BaY2S4 (Pnma, #62), at a temperature of 300 K | r2SCAN+rVV10 | cubic forces at classical thermal displacements percent of harmonic 17 | four phonon percent of heat carrying phonons scattering 4 | tunnelling percent of conductivity 6
CdSnSSe (Pmm2), at 8 GPa | r2SCAN+rVV10 | lattice constant a 3.744 Å | lattice constant b 4.057 Å | lattice constant c 10.98 Å | density 6.812 g/cm³ | mean distance to the nearest neighbour 2.651 Å | longest distance from S to its first shell of neighbours 2.761 Å
Ba3La3ScTe8 (R-3m, #166) | r2SCAN+rVV10 | electrons per atom (filled shells, Ba 5p) 6.0 | band centre from the Fermi level (filled shells, Ba 5p) -14.56 eV | electrons per atom (filled shells, La 5d) 2.0 | electrons per atom (filled shells, La 4f) 0.2 | band centre from the Fermi level (filled shells, La 4f) -2.75 eV | electrons per atom (filled shells, Sc 3d) 1.7
Ca2Ir2In3Ge (Cm, #8) | r2SCAN meta-GGA | states at the Fermi level per eV per atom of its element (Ca 3d) 0.28 | states at the Fermi level per eV per atom of its element (Ir 5d) 0.49 | states at the Fermi level per eV per atom of its element (In 5s) 0.054 | states at the Fermi level per eV per atom of its element (In 5p) 0.42 | states at the Fermi level per eV per atom of its element (Ge 4s) 0.043 | states at the Fermi level per eV per atom of its element (Ge 4p) 0.37
Ti6C3O2 (C2/m, #12) | r2SCAN meta-GGA | permittivity at 633 nm (ε1) -3.4 | permittivity at 633 nm (ε2) 15
PdPtAuTe4 (Imma, #74) | r2SCAN+rVV10 | field gradient Vzz (Pd) -3.01 ×10²¹ V/m² | field gradient's asymmetry (Pd) 0.22 | quadrupole coupling size (Pd) 48.0 MHz | highest NQR line (Pd) 14.3 MHz
Sr2HoSbO6 (P21/c, #14), at a temperature of 600 K | r2SCAN meta-GGA | cubic forces at classical thermal displacements percent of harmonic 20 | four phonon percent of heat carrying phonons scattering 16 | tunnelling percent of conductivity 28
Cu2CdGeTe2Se2 (C2) | r2SCAN+rVV10 | volume 25.4 Å³/atom
B2 NdMg | r2SCAN meta-GGA | elastic constant (C11) 52.7 GPa | elastic constant (C12) 31.6 GPa | elastic constant (C44) 39.6 GPa
SrScAu2Ga2 (P-3m1, #164) | r2SCAN meta-GGA (remark: without LO-TO splitting) | highest zone-center phonon 219 cm-1
Cu2CdSnSe3S (Cm, #8) | r2SCAN meta-GGA | shear modulus 23 GPa | Young's modulus 61 GPa
Na3WO3N (Pmn21, #31) | r2SCAN meta-GGA | energy above hull 0.0 meV/atom | cohesive energy 4.85 eV/atom | density 4.15 g/cm³ | formation energy with spin-orbit coupling -1.779 eV/atom [experimental value: formation enthalpy = -1360 kJ/mol (high-temperature calorimetry)]